First-principles data

formula	symmetry	case	experiment	functional	remark	result
BaMnVF7	C2/c	-	-	r2SCAN+U	-	site moments (Mn) 4.17 μB
post-perovskite MgGeO3	Cmcm	+2% biaxial strain parallel to (010), zero out-of-plane strain	-	rMS-RPBEl	-	energy relative to the unstrained cell 7.474 meV/atom; mean in-plane stress, positive in tension 7.533 GPa
Y4AuAl3	Pmm2	-	-	DFT (PBEsol)	-	energy of formation -0.53 eV/atom
Cs3Sr2PaS6	C2/m	-	-	r2SCAN+rVV10	-	highest phonon frequency 324 cm-1; mean phonon frequency 146 cm-1; Debye temperature of the mean phonon frequency 280 K; widest phonon gap 17 cm-1; zero point energy 27.2 meV/atom; isochoric specific heat at 298 K 0.285 J/(g K)
Y5Sc	P-62m	-	-	DFT (r2SCAN)	-	magnetisation 0.25 T; spin polarisation at Fermi level -20 %
Hf5GaSn3	P6_3/mcm	-	-	DFT (r2SCAN)	-	permittivity at 633 nm (ε1) 6.2; permittivity at 633 nm (ε2) 19
Cu2ZnNiO4	P4122	-	-	r2SCAN+U	-	shear modulus 71 GPa; Young's modulus 186 GPa
Cu2Au8In	C2/m	-	-	DFT (r2SCAN)	-	resistivity times mean free path along worst axis 11.2 ×10⁻¹⁶ Ω m²
YbSn	P4/mmm	119Sn Mössbauer spectrum	-	DFT (r2SCAN)	-	isomer shift against CaSnO3 or SnO2 (Sn) 2.10 mm/s; quadrupole splitting (Sn) 1.81 mm/s; field gradient Vzz (Sn) -21.8 ×10²¹ V/m²; field gradient's asymmetry (Sn) 0.00
C6H5F	P4_32_12	-	-	r2SCAN+rVV10 shifted to the HSE06 gap	-	refractive index at long wavelengths 1.73; electronic permittivity 2.99; refractive index at 589 nm 1.77; birefringence at long wavelengths 0.125; birefringence at 589 nm 0.137; Abbe number 26
MgZn2As2	P-3m1	keeping the MgZn2P2 lattice	-	DFT (r2SCAN)	without LO-TO splitting	top optical phonon 271 cm-1
AgIn2PSe2	I-4m2	-	-	HSE06 + spin-orbit coupling	-	undoped conductivity over relaxation time (a, 600 K) 0.0014 ×10¹⁸ per Ω m s; undoped conductivity over relaxation time (a, 900 K) 0.039 ×10¹⁸ per Ω m s; undoped conductivity over relaxation time (c, 600 K) 0.0012 ×10¹⁸ per Ω m s; undoped conductivity over relaxation time (c, 900 K) 0.033 ×10¹⁸ per Ω m s
Ca2Pd5Cu5	Pmmm	-	-	DFT (r2SCAN)	-	nearest neighbours (Cu–Cu) 2.51 Å; nearest neighbours (Pd–Cu) 2.59 Å; nearest neighbours (Ca–Pd) 2.88 Å
Ba5Te4S	Immm	-	-	r2SCAN+rVV10	-	energy above hull 30 meV/atom; cohesive energy 4.57 eV/atom; density 4.98 g/cm³; formation energy with spin-orbit coupling -2.146 eV/atom
AgBi4F13	I-4	-	-	DFT (r2SCAN)	-	volume 13.9 Å³/atom
LaCrO4	I4_1/amd	-	-	r2SCAN+U	-	volume 15.0 Å³/atom
Dy3TaO7	C2221	at 300 K	-	DFT (r2SCAN)	-	lattice thermal conductivity (a) 2.0 W/(m K); lattice thermal conductivity (b) 2.4 W/(m K); lattice thermal conductivity (c) 3.2 W/(m K)
Np2Sb	P6_3/mmc	-	-	DFT (r2SCAN)	-	interband ε2 (3 eV) 19; interband ε2 (5 eV) 15
ZrMn2	P6_3/mmc	-	formation enthalpy = -74.1 kJ/mol (powder, high-temperature direct synthesis calorimetry)	DFT (r2SCAN)	-	energy of formation -0.17 eV/atom
cubic Mg2Si (111)/monoclinic La2SiO5 (100) interface	-	-	-	r2SCAN+rVV10	-	work of separation 1.10 J/m²; shortest distance across 1.98 Å; interface dipole 1.58 eV
PdTeSe	P21/m	-	-	DFT (r2SCAN)	-	reflectance (450 nm) 69 %; reflectance (550 nm) 70 %; reflectance (633 nm) 69 %; reflectance (650 nm) 68 %
C5FeO5	C2/c	-	-	rVV10	-	mean electron mass 4.64 m_e
Zr3Ge	P4_2/n	dilute Sb solute	-	DFT (r2SCAN)	it replaces Ge	heat of solution at saturation 0.15 eV; change of volume 8.5 Å³ per solute atom
V2RuPt2	C2/m	-	-	DFT (r2SCAN)	-	energy of formation -0.45 eV/atom
CaAl2TiO6	C2/c	electrons	-	HSE06 + spin-orbit coupling	The electrons are so heavy that they may hop rather than move in bands, which the calculation assumes	Seebeck coefficient at 900 K (doping 1e+18 per cm³) -844 μV/K; Seebeck coefficient at 900 K (doping 1e+19 per cm³) -646 μV/K; Seebeck coefficient at 900 K (doping 1e+20 per cm³) -448 μV/K; Seebeck coefficient at 900 K (doping 1e+21 per cm³) -248 μV/K
Tb3Tl5	Cmcm	-	-	DFT (r2SCAN)	-	states at the Fermi level per eV per atom of its element (Tb 5d) 0.71; states at the Fermi level per eV per atom of its element (Tl 6s) 0.034; states at the Fermi level per eV per atom of its element (Tl 6p) 0.28
Gd2HfN3	P-3m1	155Gd Mössbauer spectrum	-	DFT (r2SCAN)	-	isomer shift against a source in SmPd3 (Gd) 0.45 mm/s; quadrupole coupling (Gd) -2.92 mm/s; field gradient Vzz (Gd) -6.64 ×10²¹ V/m²; field gradient's asymmetry (Gd) 0.00
La2RhIr3Sn4	P-4m2	119Sn Mössbauer spectrum	-	DFT (r2SCAN)	-	mean isomer shift against CaSnO3 or SnO2 1.56 mm/s
Sr3AsN	Imma	-	-	r2SCAN+rVV10	-	hole mass (along c) 0.63 m_e; hole mass (along a) 0.68 m_e; hole mass (along b) 1.4 m_e
CaTm2S4	Pnma	absolute temperature 600 K	-	DFT (r2SCAN)	-	median free path (heat carriers) 22 nm; median speed (heat carriers) 2.3 km/s; median lifetime (heat carriers) 8.0 ps
InB4Sb5	Imm2	-	-	hybrid DFT (HSE06)	doubtful: it includes the strain energy of another functional's geometry	energy of formation 0.36 eV/atom
monoclinic FeAsO4	-	-	density = 4.32 g/cm³ (monoclinic, single crystal, specific gravity)	r2SCAN+U	-	energy above hull 0.0 meV/atom; density 4.30 g/cm³